Computed values

germanium-antimony-tellurium glass (12 at.% Ge, 19 at.% Sb and 69 at.% Te) was studied in r2SCAN with HSE06's shift (remark: a learned potential made the glass), where its n(1550 nm) equals 4.834.
Within DFT-r2SCAN, the (201) surface of Pd5Ga3 (space group Pbam) (remark: on (201), next to Pd) is found to have a r²SCAN barrier height ΔE‡ for dissociating adsorbed H2S of 0.27 eV, a DFT-r2SCAN energy of side-by-side H2S dissociation products of -1.08 eV and a transition-state energy ETS for dissociative adsorption of H2S (r²SCAN) of -0.367 eV.
Within DFT-r2SCAN, Ta6W2Mo (space group C2/m) is found to have a real part of the dielectric constant at a wavelength of 633 nm of -0.74 and an imaginary part of the dielectric constant at a wavelength of 633 nm of 20.
Li2CaPaF8 (space group I-4) was studied in DFT-r2SCAN, where its depth of the opposite-spin VBM below the overall VBM equals 5.37 eV and its fully spin-polarised energy range at the bottom of the conduction band equals 0.64 eV.
Cs3BaNi2F9 (space group P-3m1) was studied in r2SCAN+U, where its valence-band hole effective mass within the ab plane equals 34 mₑ.
Within DFT-HSE06, the F_O defect in scheelite LuVO4 is found to have a donor level (+/0) above Ev of 2.40 eV and a donor level (+/0) below Ec of 1.78 eV.
Within r2SCAN+rVV10, LaAs2 (space group P21/c) is found to have a vibrational Helmholtz free energy at 50 K of 25 meV atom⁻¹, a vibrational Helmholtz free energy at 100 K of 20 meV atom⁻¹, a vibrational Helmholtz free energy at 200 K of -2 meV atom⁻¹, a vibrational Helmholtz free energy at 298 K of -36 meV atom⁻¹, a vibrational Helmholtz free energy at 600 K of -183 meV atom⁻¹ and a vibrational Helmholtz free energy at 1000 K of -438 meV atom⁻¹.
rock-salt CaTe was studied in DD-r2SCANH with spin-orbit coupling, where its calculated band gap equals 2.54 eV. Measurements on it find an optical gap of 4.1 eV.